Measured properties

NaPdPS4 (I4/mcm, 28 atoms per cell, X-ray diffraction) by measurement -> cell volume 653.1 Å³, or 23.33 Å³ per atom
CsAgO (I-4m2, 24 atoms per cell, diffraction) by measurement -> cell volume 647.1 Å³, or 26.96 Å³ per atom
ErNiSn (Pnma, Z = 4, diffraction) by measurement -> cell volume 238.5 Å³, or 19.88 Å³ per atom
Y3Al5O12 (Ia-3d, Z = 8) by measurement -> cell volume 1735 Å³, or 10.84 Å³ per atom
MgCO3 (R-3c, hexagonal axes, Z = 6, diffraction) by measurement -> cell volume 279.3 Å³, or 9.31 Å³ per atom
PtSe2 (hexagonal, P-3m1, Z = 1) by measurement -> cell volume 61.62 Å³, or 20.54 Å³ per atom
Ca3VN3 (Cmcm, 28 atoms per cell, diffraction) by measurement -> cell volume 448.6 Å³, or 16.02 Å³ per atom
YbRh2Si2 (I4/mmm, 10 atoms per cell) by measurement -> cell volume 158.3 Å³, or 15.83 Å³ per atom